Calculations on HgCdTe2 (P-4m2) with HSE06 yield a calculated band gap of 0.7 eV.

With HSE06, we obtain for Br7 K2 Rb1 Sn2 (Imm2, No. 44) a calculated band gap of 2.3 eV.

With an optimally tuned hybrid with spin-orbit coupling, we obtain for Ba2 Cl1 Cu1 O2 (R-3m, No. 166) a calculated band gap of 4.9 eV.

With PBEsol, we obtain for Mg1 Pb1 S4 Sn1 Zn1 (P2/m, No. 10) (under uniaxial strain of +2.4% in the [010] direction) a calculated band gap of 0.0 eV.

Calculations on Cu1 Pd1 Pt1 Ru1 (F-43m, No. 216) with PBEsol+DMFT yield a calculated band gap of 0.0 eV.

Calculations on Ag3 Na1 S8 Sc3 Y1 (R-3m, No. 166) with r2SCAN yield a calculated band gap of 1.7 eV.

With B1WC, we obtain for Na1 P1 Pt1 S4 (I4/mcm, No. 140) (P = 1.5 GPa) a calculated band gap of 2.4 eV.

Calculations on ordered KTa0.5Nb0.5O3 (P4/mmm, No. 123) with HSE06 yield a calculated band gap of 2.9 eV. When KTa0.5Nb0.5O3 (alloy) is measured, the band gap is 3.6 eV.

With HSE06, we obtain for F2 Pd1 S6 (C2/m, No. 12) a calculated band gap of 2.3 eV.

With HSE06, we obtain for ordered Mg0.25Zn0.75Se0.5Te0.5 (P3m1, No. 156) (P = 2 GPa) a calculated band gap of 1.8 eV.

Calculations on Fe1 Ga4 Mn4 Ni4 Ru3 (P-43m, No. 215) (ε = +1.5% along [111], all other strain components zero) with r2SCAN yield a calculated band gap of 0.0 eV.

With MS0, we obtain for C1 Ga1 Mo2 (P-6m2, No. 187) (+2.25% [1-100]/[11-20] shear strain) a calculated band gap of 0.0 eV. Measurements on unstrained C1 Ga1 Mo2 (MAX phase) find a band gap of 0 eV (a metal, no gap).

With r2SCAN, we obtain for As3 Ca3 Ga1 (Pnma, No. 62) a calculated band gap of 0.7 eV.

With HSE06, we obtain for MgV2Co3Sb3 (Cc) a calculated band gap of 1.3 eV.

Calculations on C15H16FeO2 (P21) with HSE06 yield a calculated band gap of 4.9 eV.

Calculations on Mn1 O6 Pt1 Rh1 (P-31c, No. 163) with HSE06 yield a calculated band gap of 0.5 eV.

With r2SCAN+U, we obtain for CsK2Mn3(P2O7)2Cl (P2/c) a calculated band gap of 4.1 eV.

With HSE06, we obtain for Cl6 Hg1 Mn1 Na1 (C2/c, No. 15) a calculated band gap of 2.0 eV.

With r2SCAN+rVV10, we obtain for o-Zr3N4 a calculated band gap of 1.4 eV. Experimentally, it has a band gap of 1.8 eV (optical absorption).

Calculations on ordered ZrS0.5Te1.5 (Pm, No. 6) with HSE06 yield a calculated band gap of 0.0 eV.

Calculations on ordered Sr0.25Ca0.75O (P-43m, No. 215) with HSE06 yield a calculated band gap of 4.3 eV.

Calculations on F2 Hg1 N2 (C2/m, No. 12) with r2SCAN+rVV10 yield a calculated band gap of 2.5 eV.

Calculations on Au1 K1 Mg1 Se2 (Cmme, No. 67) with HSE06 yield a calculated band gap of 2.9 eV.

Calculations on Cr12Al17 (I-43m) with r2SCAN yield a calculated band gap of 0.0 eV.

Calculations on Nb1 S3 Sr1 (Pm-3m, No. 221) with TM yield a calculated band gap of 0.0 eV.

Calculations on VSiO3 (R-3) with r2SCAN+U yield a calculated band gap of 3.6 eV.

With r2SCAN, we obtain for Cr1 Lu1 Mg1 S4 (Imma, No. 74) a calculated band gap of 1.6 eV.

With HSE06, we obtain for CaPd(CO3)2 (R-3) a calculated band gap of 3.3 eV.

Calculations on Cu1 Pa1 Se4 Tl1 (P21/m, No. 11) with r2SCAN+rVV10 yield a calculated band gap of 0.0 eV.

Calculations on CaMg5Se6 (C2/m) (at 4 GPa) with DD-RSH-CAM yield a calculated band gap of 3.5 eV.

With HSE06, we obtain for Ge1 La6 S2 Se3 (C2/m, No. 12) a calculated band gap of 0.0 eV.

Calculations on Ag2 Sc3 Zn3 (P-62m, No. 189) with HSE12s yield a calculated band gap of 0.0 eV.